First-principles data

Sc<sub>2</sub>Pt<sub>2</sub>O<sub>7</sub> (Fd-3m, cubic); r2SCAN shifted to the HSE06 gap; E<sub>onset</sub> (direct absorption, α = 10/μm) 4.70 eV; direct-transition absorption coefficient α(589 nm) 0.00 per μm; ideal solar conversion efficiency of a 0.5 micron thick PV cell without phonon-assisted absorption 0.0 %
CoSc<sub>3</sub> (Pnma, orthorhombic); DFT-r2SCAN; formation enthalpy -0.13 eV atom⁻¹
amorphous Hf0.7Sn0.3O2 on 4H-SiC; r2SCAN with hybrid band edges (remark: a learned potential made the glass; this method failed a lab check: barrier for electrons); electron tunneling barrier -0.124 eV
quadruple perovskite CdCu<sub>3</sub>Fe<sub>4</sub>O<sub>12</sub>, neutral Cu-on-Fe antisite defect, 40-atom host supercell; DFT-HSE06 (remark: doubtful); net spin magnetisation per cell 23.05 Bohr magnetons; largest on-site spin moment 4.056 Bohr magnetons
Au<sub>3</sub>RhSr<sub>6</sub> (P2<sub>1</sub>/c, monoclinic); DFT-r2SCAN; density of states at the Fermi level 0.46 per eV per atom
FeWTa<sub>2</sub> (P4/mmm, tetragonal); DFT-r2SCAN; average Bader charge of Ta 0.75 e; average Bader charge of W -0.78 e; average Bader charge of Fe -0.73 e
BaCF (C2/m), +2.4% biaxial strain in the (001) plane; DD-RSH-CAM; calculated minimum direct band gap 6.747 eV
Ti3VMo (P21/m); DFT-r2SCAN; normalized volume derivative of the magnetic moment, (V/M)(dM/dV) 3.07; K 127 GPa
FeB-type ZrGe (001)/orthorhombic MoO<sub>3</sub> (100) interface; r2SCAN+rVV10; closest atomic contact across the interface 1.93 angstrom; dipole potential step across the interface -2.79 eV
AuCs<sub>4</sub>Br<sub>2</sub>Cl (P2/m, monoclinic); DFT-PBEsol (remark: doubtful); average electron effective mass 0.58 m0
LiF (lithium fluoride) (P6<sub>3</sub>/mmc, hexagonal); DFT-r2SCAN; V/N 9.3 Å³/atom [lab value: LiF (Fm-3m): volume = 8.17 Å³/atom (diffraction)]
NpK<sub>2</sub>O<sub>2</sub>Cl<sub>4</sub> (C2/m, monoclinic); r2SCAN+rVV10 shifted to the HSE06 gap; E<sub>onset</sub> (direct absorption, α = 1/μm) 4.36 eV; calculated offset of the absorption onset above the band gap 1.12 eV; E<sub>onset</sub> (direct absorption, α = 10/μm) 4.45 eV; direct-transition absorption coefficient α(589 nm) 0.00 per μm; ideal solar conversion efficiency of a 0.5 micron thick PV cell without phonon-assisted absorption 0.0 %
α-strontium metasilicate, +2.4% (001) biaxial strain; DFT-HSE06; calculated bandgap 6.28 eV
TaMoFe4Al2 (P4/mmm), double counting: fixed, bands: pbesol, kelvin: 600; PBEsol+DMFT at 600 K with a fixed double counting; spectral weight on magnetic ions normalised to the total at the poorer edge of the DMFT energy gap, assigned 0 if there is no gap or a broad band sets it 0.00 %
half-Heusler BiIrHf; HSE06 + SOC; thermoelectric power of the undoped crystal at room temperature -49 uV/K; thermoelectric power of the undoped crystal at 600 K -43 uV/K; thermoelectric power of the undoped crystal at 900 K -33 uV/K
RhBaP (Cmce, orthorhombic); DFT-r2SCAN; absorption cross section per unit volume of a small sphere in water from 400 to 700 nm 20 μm²/μm³; absorption cross section per unit volume of a small sphere in water from 700 to 1350 nm 4.6 μm²/μm³
ZrAuGaSn (Pmmm); DFT-r2SCAN; Ga quadrupolar coupling constant C<sub>Q</sub> (absolute value) 41.5 MHz; highest ν<sub>NQR</sub>(Ga) 21.0 MHz; main component V<sub>zz</sub> of the EFG tensor at Sn 20.1 ×10²¹ V/m²; η of the EFG at Sn 0.08
Cd<sub>3</sub>Mg<sub>8</sub>BaS<sub>12</sub> (P1, triclinic); r2SCANh; calculated bandgap 3.55 eV
C40 niobium disilicide, neutral Nb vacancy, under niobium-rich conditions; DFT-r2SCAN; energy of formation 4.07 eV
Sc<sub>5</sub>N<sub>4</sub> (R-3m, rhombohedral); DFT-r2SCAN; formation enthalpy -1.94 eV atom⁻¹
Na2ZrGe2O7 (P-1); DFT-r2SCAN; rms displacement of Ge along the a axis at 298 K 0.071 angstrom; rms vibrational amplitude of Ge in the b direction at 298 K 0.074 angstrom; root-mean-square displacement of germanium along the c axis at 298 K 0.072 angstrom; rms displacement of O along the a axis at 298 K 0.109 angstrom; rms vibrational amplitude of O in the b direction at 298 K 0.100 angstrom; root-mean-square displacement of oxygen along the c axis at 298 K 0.103 angstrom
In<sub>4</sub>N<sub>3</sub>As (Pmm2, orthorhombic); PET-OMat-S (machine-learned potential); V/N 18.8 Å³/atom
Pb<sub>2</sub>RbBr<sub>5</sub> (I4/mcm, tetragonal); r2SCAN+rVV10; effective mass of electrons in the (001) plane 0.36 m0; electron effective mass m<sub>e</sub>* along the c direction 15 m0
B0.969Al0.031As (F-43m), random alloy; DFT-r2SCAN; formation enthalpy -0.09 eV atom⁻¹
Ba(C<sub>2</sub>H<sub>2</sub>O<sub>4</sub>)(C<sub>2</sub>O<sub>4</sub>)·2H<sub>2</sub>O (C2/c, monoclinic); r2SCAN+rVV10; V/N 10.0 Å³/atom
SnSe<sub>3</sub> (P2<sub>1</sub>/m, monoclinic); r2SCAN+rVV10; shear modulus 15.5 GPa; tensile modulus 37.2 GPa; Poisson ratio (ν) 0.20; ρ 5.42 g/cm3; K 19.7 GPa; universal anisotropy index A^U 2.5
C<sub>18</sub>H<sub>15</sub>BrO<sub>3</sub> (P2<sub>1</sub>, monoclinic); r2SCAN+rVV10; main component V<sub>zz</sub> of the EFG tensor at Br 75.7 ×10²¹ V/m²; η of the EFG at Br 0.12; Br quadrupolar coupling constant C<sub>Q</sub> (absolute value) 565 MHz; highest ν<sub>NQR</sub>(Br) 283 MHz
delta′-dititanium nitride (I4<sub>1</sub>/amd, tetragonal), +2% (001) biaxial strain; HSE12s; lowest ω<sub>opt</sub>(Γ) (< 0 if imaginary) 229.0 cm⁻¹
Ba2MgSn3 (Cm); DFT-r2SCAN; elastic tensor component C<sub>44</sub> 20.0 GPa; elastic tensor component C<sub>55</sub> 20.7 GPa; elastic tensor component C<sub>66</sub> 29.3 GPa; elastic tensor component C<sub>15</sub> -7.1 GPa; elastic tensor component C<sub>25</sub> -6.3 GPa; elastic tensor component C<sub>35</sub> -10.9 GPa
AlPbAg<sub>2</sub>F<sub>8</sub> (P-1, triclinic); DFT-r2SCAN; energy above the convex hull 65 meV atom⁻¹; E<sub>coh</sub> per atom 4.01 eV atom⁻¹; ρ 5.87 g/cm3; ΔH<sub>f</sub> (incl. SOC) -2.380 eV atom⁻¹
BaNb2O3(PO4)2 (R-3c); DFT-r2SCAN; linear strain along a (%) per 1% increase in volume 0.38; Δc/c (%) per 1% ΔV/V 0.24
Al<sub>2</sub>CuPt<sub>2</sub>FeTi<sub>2</sub> (P-4m2, tetragonal); DFT-r2SCAN; worst-axis ρ<sub>0λ</sub> 18.6 ×10⁻¹⁶ Ω m²